{"formula": "C16H10CrO6S", "sg": "P2_1/m", "xc": "r²SCAN + SOC", "band gap Eg including spin-orbit coupling (r2SCAN) [eV]": 2.17}
{"formula": "Ba3SnP4", "sg": "Pnma", "xc": "r²SCAN + SOC", "band gap Eg including spin-orbit coupling (r2SCAN) [eV]": 0.76}
{"formula": "Na2AgSbCl6", "sg": "R3", "xc": "r²SCAN + SOC", "band gap Eg including spin-orbit coupling (r2SCAN) [eV]": 2.64}
{"formula": "calcium metaniobate (CaNb2O6)", "sg": "Pbam", "xc": "r²SCAN + SOC", "band gap Eg including spin-orbit coupling (r2SCAN) [eV]": 3.16}
{"formula": "NaAg2Bi3S6", "sg": "C2/m", "xc": "r²SCAN + SOC", "band gap Eg including spin-orbit coupling (r2SCAN) [eV]": 0.59}
{"formula": "BiAlGeO5", "sg": "Pbam", "xc": "r²SCAN + SOC", "band gap Eg including spin-orbit coupling (r2SCAN) [eV]": 2.34}
{"formula": "bismuth tellurobromide (BiTeBr)", "sg": "P3m1", "xc": "r²SCAN + SOC", "band gap Eg including spin-orbit coupling (r2SCAN) [eV]": 0.50, "experiment": "band gap 0.62 eV"}
{"formula": "AgTaO3", "sg": "P4/mbm", "xc": "r²SCAN + SOC", "band gap Eg including spin-orbit coupling (r2SCAN) [eV]": 2.02}
{"formula": "La2GeWO8", "sg": "I-4", "xc": "r²SCAN + SOC", "band gap Eg including spin-orbit coupling (r2SCAN) [eV]": 3.51}
{"formula": "K2Ag2SnTe4", "sg": "Fmm2", "xc": "r²SCAN + SOC", "band gap Eg including spin-orbit coupling (r2SCAN) [eV]": 0.57}
{"formula": "portlandite (slaked lime)", "xc": "r²SCAN + SOC", "band gap Eg including spin-orbit coupling (r2SCAN) [eV]": 4.99}
{"formula": "Mg(NO3)2·2H2O", "sg": "P2_1/c", "xc": "r²SCAN + SOC", "band gap Eg including spin-orbit coupling (r2SCAN) [eV]": 4.04}
{"formula": "CsGaAsH", "sg": "P3m1", "xc": "r²SCAN + SOC", "band gap Eg including spin-orbit coupling (r2SCAN) [eV]": 1.28}
{"formula": "scandia (Sc2O3)", "sg": "Pna2_1", "xc": "r²SCAN + SOC", "band gap Eg including spin-orbit coupling (r2SCAN) [eV]": 4.74, "experiment": "Sc2O3 (Ia-3): optical gap 5.65 eV (polycrystal, Tauc analysis of the UV absorption edge)"}
{"formula": "lithium calcium germanate (Li2CaGeO4)", "sg": "I-42m", "xc": "r²SCAN + SOC", "band gap Eg including spin-orbit coupling (r2SCAN) [eV]": 5.09}
{"formula": "Ag3In2GaSe6", "sg": "C2", "xc": "r²SCAN + SOC", "band gap Eg including spin-orbit coupling (r2SCAN) [eV]": 0.51}
{"formula": "NaTi2N3", "sg": "Cmcm", "xc": "r²SCAN + SOC", "band gap Eg including spin-orbit coupling (r2SCAN) [eV]": 0.26}
{"formula": "ordered FeAs1.5P0.5", "sg": "Pm", "xc": "r²SCAN + SOC", "band gap Eg including spin-orbit coupling (r2SCAN) [eV]": 0.45}
{"formula": "YAg3Se3", "sg": "P-31m", "xc": "r²SCAN + SOC", "band gap Eg including spin-orbit coupling (r2SCAN) [eV]": 0.96}
{"formula": "Y2CBr2", "sg": "P-3m1", "xc": "r²SCAN + SOC", "band gap Eg including spin-orbit coupling (r2SCAN) [eV]": 1.09}
{"formula": "RbLiP2O6", "sg": "Fdd2", "xc": "r²SCAN + SOC", "band gap Eg including spin-orbit coupling (r2SCAN) [eV]": 6.07}
{"formula": "sodalite-type Li4Be3(AsO4)3Cl", "xc": "r²SCAN + SOC", "band gap Eg including spin-orbit coupling (r2SCAN) [eV]": 5.51}
{"formula": "BaSr2F6", "sg": "I4/mmm", "xc": "r²SCAN + SOC", "band gap Eg including spin-orbit coupling (r2SCAN) [eV]": 7.25}
{"formula": "Ra(NH3)2(BH4)2", "sg": "Pnc2", "xc": "r²SCAN + SOC", "band gap Eg including spin-orbit coupling (r2SCAN) [eV]": 5.82}
{"formula": "Li2Sn(OH)6", "sg": "P21/c", "xc": "r²SCAN + SOC", "band gap Eg including spin-orbit coupling (r2SCAN) [eV]": 4.71}
{"formula": "Sr4HfTi3O12", "sg": "Cmmm", "xc": "r²SCAN + SOC", "band gap Eg including spin-orbit coupling (r2SCAN) [eV]": 2.29}
{"formula": "BaY2ZnO5", "sg": "Pnma", "xc": "r²SCAN + SOC", "band gap Eg including spin-orbit coupling (r2SCAN) [eV]": 3.67}
{"formula": "C16H14O7", "sg": "P-1", "xc": "r²SCAN + SOC", "band gap Eg including spin-orbit coupling (r2SCAN) [eV]": 1.95}
{"formula": "corundum-type Mg4Ta2O9", "xc": "r²SCAN + SOC", "band gap Eg including spin-orbit coupling (r2SCAN) [eV]": 4.79}
{"formula": "SeOF", "sg": "P1", "xc": "r²SCAN + SOC", "band gap Eg including spin-orbit coupling (r2SCAN) [eV]": 2.50}
{"formula": "C5H13N3O5", "sg": "P21", "xc": "r²SCAN + SOC", "band gap Eg including spin-orbit coupling (r2SCAN) [eV]": 4.05}
{"formula": "Sr2TaO3N", "sg": "Cmcm", "xc": "r²SCAN + SOC", "band gap Eg including spin-orbit coupling (r2SCAN) [eV]": 1.38}